crystal  symmetry  case  theory  remark  result  lab value
barium iridium palladium germanide Ba₂IrPdGe  #129  -  r2SCAN meta-GGA  -  average interband dielectric loss factor ε″ over the 800–2500 nm band 17  -
intermetallic Nb₂Co₂In  #65  -  r2SCAN meta-GGA  -  mean-field ordering temperature 480 K  -
barium calcium bismuth bromide BaCaBiBr  #166  -  PET-OMat-S (machine-learned potential)  without LO-TO splitting  highest-frequency Γ mode without LO–TO splitting 164 1/cm  -
NiGe(001) (Pnma)/Y₂C(10-14) (R-3m) junction  -  -  r²SCAN+rVV10  -  work of separation 2.97 J/m²; minimum atom–atom distance between film and substrate 1.92 Å; work function difference (NiGe minus Y₂C) 1.73 eV  -
AuAlSiSe₄  #82  -  SCAN  -  electron effective mass 0.18 mₑ  -
Y₆C₂AsSe₃  #12  -  r2SCAN meta-GGA  -  reflectance dip wavelength 410 nm; dip reflectivity R_dip 26 %  -
HgCdO2  P21/c  -  r²SCAN+rVV10  -  bulk modulus B_0 65 GPa  -
cesium rubidium scandium fluoride Cs₂RbScF₆  #225  -  r²SCAN shifted to the HSE06 gap  -  direct absorption onset at α = 10 μm⁻¹ 9.31 eV; α_dir(589 nm) 0.00 per μm; ideal solar cell efficiency for a 0.5 μm thick absorber with direct absorption only 0.0 %  -
ScHf2AuN  P4/mmm  -  r2SCAN meta-GGA  -  bulk modulus B_0 170 GPa  -
cuprite (Cu₂O)  -  +1% equibiaxial strain in (110)  PET-OMAD-S+D3(BJ) (machine-learned potential)  -  volume per atom 12.2 Å3/atom  unstrained Cu2O (Pn-3m): volume 12.96 Å³/atom (diffraction)
Zr3SnO8  I-42m  (112) surface, ending in 2 O over O, from the bulk band edges  HSE06 hybrid DFT  -  surface IP 8.00 eV  -
intermetallic Hf₃Rh₅  #55  -  r2SCAN meta-GGA  -  formation enthalpy -0.94 eV atom⁻¹  -
manganese hafnium fluoride MnHfF₆  #225  -  AM05  -  lowest zone-center optical phonon frequency (negative if imaginary) 48.52 1/cm  -
AgHf(BO3)2  C2/c  -  r2SCAN meta-GGA  -  maximum local spin magnetic moment μ_spin within a sphere 0.39 μ_B  -
Fm-3m NiSi2(110) on Ia-3 Gd2O3(110)  -  -  r²SCAN+rVV10 with HSE06 band edges  this method failed a lab check: a barrier's change between two metals on one substrate; 4f levels left out  Schottky barrier height for electrons 1.61 eV; Schottky barrier height for holes 3.78 eV  -
intermetallic V₄CrNi  #123  -  r2SCAN meta-GGA  -  average V Bader charge 0.39 e; average Cr Bader charge -0.46 e; average Ni Bader charge -1.08 e  -
intermetallic Nb₃Fe  #123  -  r²SCAN+rVV10  -  net magnetization 0.30 μB/atom  -
potassium magnesium tin sulfide K₂MgSn₂S₆  #12  -  r²SCAN+rVV10  -  energy above the hull (EAH) 0.0 meV atom⁻¹; E_coh per atom 3.72 eV atom⁻¹; mass density 3.26 g/cm^3; formation energy per atom including spin-orbit coupling -1.078 eV atom⁻¹  -
BSeF  #156  -  r²SCAN+rVV10  -  energy above the hull (EAH) 29 meV atom⁻¹; E_coh per atom 4.72 eV atom⁻¹; mass density 3.81 g/cm^3  -
(110)-oriented intermetallic ScTaRuFe surface  #216  film thickness 4.4 Å  r²SCAN-L  doubtful: it includes the strain energy of another functional's geometry  γ_surf 2.11 J/m²  -
InAl2N3  Cmc21  -  r2SCAN meta-GGA  signs depend on the cell's orientation  electro-optical coefficient r33 -2.13 pm/V; electro-optical coefficient r13 0.91 pm/V; electro-optical coefficient r51 0.59 pm/V; electro-optical coefficient r23 0.47 pm/V; electro-optical coefficient r42 0.09 pm/V  -
Pb3O4  P21/c  -  r²SCAN+rVV10  -  theoretical minimum direct band gap 2.535 eV  -
bismuth indium oxide Bi₃InO₆  #148  Bi interstitial (Biᵢ)  r²SCAN with HSE06 band edges  further charges may be stable  emission FWHM at 300 K for hole capture in charge state +1 0.53 eV  -
TiPt₂S₃Se₃  #156  in the unit cell of HfPt₂S₃Se₃  r²SCAN+D3(BJ)  -  average nearest-neighbor distance 2.474 Å; ⟨d_NN⟩ (Ti site, 6-fold coordination) 2.571 Å  -
francium potassium fluoride FrK₂F₃  #164  +1.2% uniaxial deformation along [0001]  SG4  -  volume per atom 22.4 Å3/atom  -
intermetallic Hf₄NiCu  #123  -  r2SCAN meta-GGA  -  lowest zone-center optical phonon frequency (negative if imaginary) 51.05 1/cm  -
amorphous LaAlO3  -  Hf on La's site, mean over sites, Fermi level at the valence band's top, against hcp Hf and double hcp La  r2SCAN meta-GGA  the same calculation in HSE06 failed its lab check; a learned potential made the glass  formation energy E^f[X^q] at q = +1 -2.10 eV; formation energy E^f[X^q] at q = 0 1.78 eV; formation energy E^f[X^q] at q = -1 5.70 eV  -
ZnMn2O4  Fddd  -  HSE06 hybrid DFT  -  magnitude of the largest Mn magnetic moment within atomic spheres 3.33 μ_B  -
intermetallic Mn₂Co₂Al  #139  -  r2SCAN meta-GGA  -  highest magnetic moment on any atom 3.42 μ_B; μ_0M_s 0.00 T; Fermi-level spin polarization magnitude 0.00 %; energetic preference for ferromagnetism over the lowest-lying alternative ordering -113 meV per magnetic atom  -
rhodium silicide Rh₃Si₇  #229  -  r2SCAN meta-GGA  -  average Rh Bader charge -1.43 e; average Si Bader charge 0.61 e  -
C7H11NNiO8  P-1  -  r²SCAN+U+rVV10  -  opposite-spin valence band edge below the VBM 0.64 eV; energy separation between the spin-up and spin-down conduction band minima 0.03 eV  -
intermetallic Ni₁₂Zn₃Al  #123  -  r2SCAN meta-GGA  -  plasma energy 4.65 eV; root-mean-square Fermi velocity 3.84 ×10⁵ m/s; λ × ρ_0 10.3 ×10⁻¹⁶ Ω m²; minimum plasma frequency 4.31 eV; highest plasma frequency ω_p in any direction 4.81 eV; product of bulk resistivity and mean free path (ρ_0λ) along the optimal axis 9.50 ×10⁻¹⁶ Ω m²  -